Computed values

1. Ag₂Ga in which zinc replaces 9 of 18 silver atoms: r2SCAN meta-GGA (remark: it fails the test of stability) volume change on forming from the elements -1.88 %, heat of formation 0.0501 eV/atom, energy above competing phases 0.072 eV/atom
2. Sr₆P₃S (P2₁/c, No. 14): r2SCAN+rVV10 energy above hull 115 meV/atom, cohesive energy 3.90 eV/atom, states at Fermi level 0.22 per eV per atom, unenhanced Sommerfeld coefficient 5.1 mJ/(mol K²), density 3.38 g/cm³
3. intermetallic Nb₆VIn (Pm3̄, No. 200): r2SCAN meta-GGA energy above hull 21 meV/atom, cohesive energy 5.75 eV/atom, states at Fermi level 0.87 per eV per atom, unenhanced Sommerfeld coefficient 16.40 mJ/(mol K²), density 8.35 g/cm³
4. intermetallic Ba₃Pt₂Ga₉ (Immm, No. 71): r2SCAN meta-GGA energy above hull 92 meV/atom, cohesive energy 3.64 eV/atom, states at Fermi level 0.38 per eV per atom, unenhanced Sommerfeld coefficient 12.6 mJ/(mol K²), density 7.42 g/cm³, formation energy with spin-orbit coupling -0.563 eV/atom
5. intermetallic Lu₂NiSn₆ (Cmmm, No. 65): r2SCAN meta-GGA energy above hull 1 meV/atom, cohesive energy 4.05 eV/atom, states at Fermi level 0.31 per eV per atom, unenhanced Sommerfeld coefficient 6.66 mJ/(mol K²), density 8.86 g/cm³, formation energy with spin-orbit coupling -0.392 eV/atom
6. chalcopyrite ZnSnAs₂: r2SCAN+rVV10 volume at 300 K 25.14 Å³/atom, density at 300 K 5.51 g/cm³, static bulk modulus 65 GPa, bulk modulus at 0 K 64 GPa, bulk modulus at 300 K 63 GPa, heat capacity at constant pressure at 300 K 94.8 J/(mol K) [expt.: volume 25.04 Å³/atom (diffraction), density 5.53 g/cm³ (chalcopyrite, pycnometric), heat capacity 96.4 J/(mol K)]
7. intermetallic Ba₄Cu₃Zn (Pmm2, No. 25): r2SCAN meta-GGA energy above hull 50 meV/atom, cohesive energy 2.69 eV/atom, states at Fermi level 0.70 per eV per atom, unenhanced Sommerfeld coefficient 13.12 mJ/(mol K²), density 4.69 g/cm³
8. gadolinium aluminum germanide Gd₂AlGe₆ (C2/m, No. 12): r2SCAN meta-GGA energy above hull 30 meV/atom, cohesive energy 4.32 eV/atom, states at Fermi level 0.25 per eV per atom, unenhanced Sommerfeld coefficient 5.40 mJ/(mol K²), density 7.01 g/cm³